DFT results

## Ni-Zn-Al compound NiZnAl (Pmmm, orthorhombic)
r2SCAN results
density: 5.664 g/cm³
mean distance to the nearest neighbour: 2.431 Å
lattice constant a: 2.603 Å
lattice constant b: 4.072 Å
lattice constant c: 4.178 Å
mean distance from the Al site to its 10 nearest neighbours: 2.654 Å

## Ag2Ga2Se3S (C2, monoclinic), electron carriers
HSE06+SOC results
Seebeck coefficient at 300 K (doping 1e+18 per cm³): -246 μV/K
Seebeck coefficient at 300 K (doping 1e+19 per cm³): -89 μV/K
Seebeck coefficient at 300 K (doping 1e+20 per cm³): -24 μV/K

## Cs2MnO4 (Pnma)
r2SCAN+U results
bulk modulus: 26 GPa

## LiErSeS (R3m, rhombohedral)
r2SCAN results
remark: 4f levels left out
energy above hull: 6 meV/atom
density: 5.57 g/cm³

## CO2 (P4_2/mnm, tetragonal), at p = 6 GPa
HSE06+D3 results
remark: without LO-TO splitting
highest zone-center phonon: 2447 cm-1
observed: CO2 (alpha-CO2 (cubic), Pa-3): highest zone-centre phonon = 2344 cm⁻¹ (film, 65 K, infrared transmission spectroscopy)

## a-ZrO2–HfO2–TiO2 (76 mol% ZrO2, 12 mol% HfO2, 12 mol% TiO2)
r2SCAN+rVV10 results
remark: a learned potential made the glass
harmonic heat capacity (100 K): 0.166 J/(g K)
harmonic heat capacity (150 K): 0.264 J/(g K)
harmonic heat capacity (200 K): 0.341 J/(g K)
harmonic heat capacity (250 K): 0.398 J/(g K)
harmonic heat capacity (300 K): 0.439 J/(g K)
harmonic heat capacity (400 K): 0.490 J/(g K)

## YNi2Sn (P63/mmc)
r2SCAN results
electrons per atom (filled shells, Y 4d): 2.2
band centre from the Fermi level (filled shells, Y 4d): -2.34 eV
electrons per atom (filled shells, Ni 3d): 8.9
band centre from the Fermi level (filled shells, Ni 3d): -1.69 eV
electrons per atom (filled shells, Sn 5s): 1.3
band centre from the Fermi level (filled shells, Sn 5s): -8.23 eV

## Ti-V-Sn compound Ti2VSn (Ama2, orthorhombic)
MACE-MPA-0 (machine-learned potential) results
volume: 16.8 Å³/atom

## Cs6NbF12 (R-3)
r2SCAN results
Curie temperature: 33 K
mean field temperature: 99 K
Curie Weiss temperature: 99 K
magnon bandwidth: 621 meV

## AgAlSiSe4 (I-4, tetragonal), magnesium-for-aluminum substitution, in the growth regime where the defect forms most readily
r2SCAN+rVV10 with HSE06 band edges results
formation energy with Fermi level in mid gap: -0.04 eV

## Ni-In-Sn compound Ni3In2Sn (P6/mmm, hexagonal)
r2SCAN results
resistivity at 300 K (a): 19 μΩ cm
resistivity at 300 K (c): 4.6 μΩ cm

## orthorhombic NaClO4 (Cmcm, orthorhombic), electron carriers
HSE06+SOC results
Seebeck coefficient at 300 K (doping 1e+18 per cm³): -422 μV/K
Seebeck coefficient at 300 K (doping 1e+19 per cm³): -230 μV/K
Seebeck coefficient at 300 K (doping 1e+20 per cm³): -78 μV/K

## Ti-V-Ga compound Ti4VGa (P2_1/m, monoclinic)
r2SCAN results
volume: 16.3 Å³/atom

## (001)-oriented Hg2CdSe2S surface (Cmc2_1, orthorhombic), half a layer of Cd termination above Se2S and, on the other side, half a layer of Cd termination above 2 Hg
r2SCAN+rVV10 results
mean surface energy: 0.53 J/m²
mean tensile surface stress averaged over directions: 0.2 N/m

## C14H12CoF2O6 (P2_1/c, monoclinic)
r2SCAN+rVV10 results
shear modulus: 7.3 GPa
Young's modulus: 19.3 GPa
Poisson ratio: 0.33
density: 1.83 g/cm³
hydrostatic bulk modulus: 16.4 GPa
universal anisotropy index: 2.7

## YInGe2O7 (C2, monoclinic), +1% (001) biaxial strain
HSE06+BSE results
refractive index at 589 nm with excitons: 1.953